We ran r²SCAN+U on Ni₂CoMn₃(PO₄)₆ in P1 and found that its distance to the convex hull is 40 meV/atom and its mass density is 3.64 g/cc.

We ran r2SCAN on Ni₃PtGa₂ in Cmmm and found that its shear elastic modulus is 66.4 GPa, its Young's modulus E is 179 GPa, its transverse contraction ratio is 0.35, its mass density is 11.5 g/cc, its incompressibility K is 197 GPa and its universal elastic anisotropy (AU) is 0.62.

We ran r²SCAN+rVV10 on Th₂Ga₂Te in R-3m and found that its orbital-resolved DOS at EF for Th 6d (eV⁻¹ per Th atom) is 0.51, its orbital-resolved DOS at EF for Th 5f (eV⁻¹ per Th atom) is 0.35, its orbital-resolved DOS at EF for Ga 4s (eV⁻¹ per Ga atom) is 0.035, its orbital-resolved DOS at EF for Ga 4p (eV⁻¹ per Ga atom) is 0.10, its orbital-resolved DOS at EF for Te 5s (eV⁻¹ per Te atom) is 0.013 and its orbital-resolved DOS at EF for Te 5p (eV⁻¹ per Te atom) is 0.058.

We ran r²SCAN with HSE06 band edges on the point defect Se_As in Sr₂Zn₂As₃ in C2/m (crystallographic site 4i, (x, y, z) = (0.35, 0, 0.71)) and found that its (+/0) charge transition level above the VBM is 0.64 eV and its (+/0) charge transition level below the CBM is 0.01 eV.

We ran r²SCAN+rVV10 on MgAs2 in P21/c and found that its distance to the convex hull is 87 meV/atom, its cohesive energy per atom is 3.02 eV per atom and its mass density is 3.64 g/cc.

When MgZn₃S₄ in I-42m (at a temperature of 600 K) is calculated with r2SCAN, the phonon thermal conductivity along the a axis is 8.2 W/m-K, the b-axis lattice thermal conductivity is 8.2 W/m-K and the lattice thermal conductivity along [001] is 8.2 W/m-K.

When the (110) surface of Hg3Zn3Se4S2 in I-42d is calculated with r2SCAN, the γ_surf is 0.31 J m-2.

We ran HSE06 on the point defect Zn_Cu⁰ (4-fold site) in La₂Cu₃ZnAl₄ in P-4m2 (calculated in a cell of 30 atoms) and found that its density of states N(E) averaged over approximately EF ± 0.4 eV is 0.429 states/eV per atom.

We ran r2SCAN on Ca₃Ag₉Ga₂ in Immm and found that its mean net atomic charge of Ca from Bader analysis is 1.44 e, its mean net atomic charge of Ag from Bader analysis is -0.47 e and its mean net atomic charge of Ga from Bader analysis is -0.02 e.

When CrSi₂ in I4/mmm is calculated with r2SCAN, the shear elastic modulus is 191 GPa and the Young's modulus E is 442 GPa. Measurements on CrSi2 (P6222) find a shear modulus of 153.3 GPa (single crystal) and a Young's modulus of 354.6 GPa.

We ran r²SCAN shifted to the HSE06 gap on SrInAsO in P63mc and found that its calculated energy difference ΔE (absorption onset minus band gap) is 0.03 eV, its optical absorption edge at 10 μm⁻¹ (direct transitions only) is 2.39 eV, its direct optical absorption coefficient α at λ = 589 nm is 4.4 per μm and its limiting efficiency of a 0.5-micrometre-thick solar cell based on the direct absorption spectrum is 27.0 %.

When holes in the valence band of Na₄TiO₄ in P-1 is calculated with r²SCAN with spin–orbit coupling (remark: The holes are so heavy that they may hop rather than move in bands, which the calculation assumes), the Seebeck coefficient α for a doping density of 1e+18/cm³ at 600 K is 887 μV/K, the Seebeck coefficient α for a doping density of 1e+19/cm³ at 600 K is 688 μV/K, the Seebeck coefficient α for a doping density of 1e+20/cm³ at 600 K is 490 μV/K and the Seebeck coefficient α for a doping density of 1e+21/cm³ at 600 K is 293 μV/K.

We ran r²SCAN+rVV10 on amorphous As₃₃Ge₃₅Se₃₂ (remark: a learned potential made the glass) and found that its harmonic specific heat at 500 K is 0.324 J/(g K) and its harmonic specific heat at 600 K is 0.326 J/(g K).

We ran PBEsol on the (11-20) surface of BaAuGe in P-6m2 (6.7 Å film) and found that its γ_surf is 0.78 J m-2.

We ran r2SCAN on Ba₂Rh₄BiSb₃ in P-4m2 and found that its width of the hyperbolic frequency range is 0.00 eV and its mean interband ε″ (800–2500 nm) is 31.

We ran the study of adsorption in HSE06 (starting from r²SCAN's structures) on the (2-1-11) MoGaGe surface in P3₂12 and found that its CO adsorption energy (HSE06) is -1.905 eV.